We ran r2SCAN on CoNb₂Si₂ in C2/m and found that its log moment slope with log volume is 3.58 and its hydrostatic bulk modulus is 209 GPa.

When Ca₄O₆Pd in R3̄c is calculated with r2SCAN, the field gradient Vzz (O) is 11.9 ×10²¹ V/m², the field gradient's asymmetry (O) is 0.15, the quadrupole coupling size (O) is 7.39 MHz and the highest NQR line (O) is 2.21 MHz.

We ran HSE06+D3(BJ) on tellurium disulfide (TeS₂) in R3̄m and found that its calculated band gap is 0.79 eV.

When C₁₃H₁₄BrNO₄ in C2 is calculated with r²SCAN+rVV10, the energy above hull is 332 meV/atom, the cohesive energy is 4.75 eV/atom and the density is 1.67 g/cm³.

When InSe₈Ti₄ in R3̄m is calculated with r²SCAN+rVV10, the mean Bader charge (In) is 0.97 e, the mean Bader charge (Ti) is 1.67 e and the mean Bader charge (Se) is -0.96 e.

When B₈C₄Nb₃TiV₈ in Cmmm is calculated with r2SCAN, the magnetic moment is 0.00 μB per atom.

When Hf(AsO4)F in C2/m is calculated with r2SCAN, the Frohlich binding (hole) is 541 meV and the Frohlich binding (electron) is 240 meV.

When glassy Ge₃₅Sb₇Te₅₈ is calculated with a learned potential, the density is 5.611 g/cm³, the number density is 31.303 atoms/nm³ and the mean coordination is 3.067.

When InLa₃Te₆ in Cmc2₁ is calculated with r²SCAN+rVV10, the magnetic moment is 0.00 μB per atom.

We ran r2SCAN on Ho3GaO6 in Cmc21 (at 300 K) and found that its frequency below which heat is carried (50%) is 54 cm-1 and its frequency below which heat is carried (90%) is 139 cm-1.

We ran r2SCAN on CoGa₂Ir in Fm3̄m and found that its reflectance (450 nm) is 47 %, its reflectance (550 nm) is 54 %, its reflectance (633 nm) is 59 % and its reflectance (650 nm) is 58 %.

We ran rev-vdW-DF2 on rhombohedral boron nitride (remark: without LO-TO splitting) and found that its highest zone-center phonon is 1347 cm⁻¹. When BN (R3m) is measured, the highest zone-centre phonon is 1366 cm⁻¹ (rhombohedral, ABC stacking, powder, Raman spectroscopy).